DFT results

orthorhombic BaS3 (No. 41) was studied in PBEsol, where its volume per atom equals 27.0 Å^3/atom. Measurements on BaS3 (P21212) find a volume of 24.16 Å³/atom (diffraction).

wolframite-type MgMoO4 (P2/c) was studied in SevenNet-0 (machine-learned potential), where its volume per atom equals 11.4 Å^3/atom. Experimentally, MgMoO4 (C2/m) has a volume of 13.23 Å³/atom (293 K, diffraction).

monoclinic Nb2O5 (No. 12) was studied in PBEsol, where its volume per atom equals 17.5 Å^3/atom. When Nb2O5 (C2/c) is measured, the volume is 11.91 Å³/atom (diffraction).

rhombohedral Li2B2ZrO6 (No. 166) was studied in HSE06, where its volume per atom equals 11.1 Å^3/atom.

Within r2SCAN, tetragonal ScNi2Cu (No. 123) is found to have a volume per atom of 12.7 Å^3/atom.

Within HSE06, Rb2AgTlF6 (C2/m) is found to have a volume per atom of 18.8 Å^3/atom.

hexagonal Gd3FeAlS7 (No. 173) was studied in r2SCAN, where its volume per atom equals 20.9 Å^3/atom.

tetragonal Nb2Ir2In (No. 127) was studied in PBEsol, where its volume per atom equals 17.2 Å^3/atom.

tetragonal La2Cr2CSi2 (No. 139) was studied in PET-OMat-S (machine-learned potential), where its volume per atom equals 19.1 Å^3/atom.

brownmillerite Sr2Mn2O5 (No. 46) was studied in r2SCAN+U, where its volume per atom equals 13.4 Å^3/atom. As measured, Sr2Mn2O5 (Pbam) has a volume of 12.58 Å³/atom (diffraction).

Zr3SSe5 (P3m1) was studied in GFN1-xTB (tight binding) (remark: doubtful: it relaxed to a cell whose proportions differ from the given one's by over 8%), where its volume per atom equals 24.0 Å^3/atom.

Within r2SCAN, monoclinic K4LiCuAsSb (No. 8) is found to have a volume per atom of 31.4 Å^3/atom.

Within r2SCAN, Hf2Pd2In (P4/mbm) is found to have a volume per atom of 18.9 Å^3/atom.

Ta2O5 (Pmmn) (+1.5% biaxial strain in the (001) plane) was studied in PBEsol, where its volume per atom equals 14.1 Å^3/atom. In experiments on unstrained Ta2O5 (Pmmm), the volume is 12.73 Å³/atom (diffraction).

Within PET-OMat-S (machine-learned potential), Ru2Cu7Al3 (I-4m2) (+2% biaxial strain in the (001) plane) is found to have a volume per atom of 12.8 Å^3/atom.

Within HSE06, tetragonal SrRhGe3 (No. 107) is found to have a volume per atom of 20.0 Å^3/atom.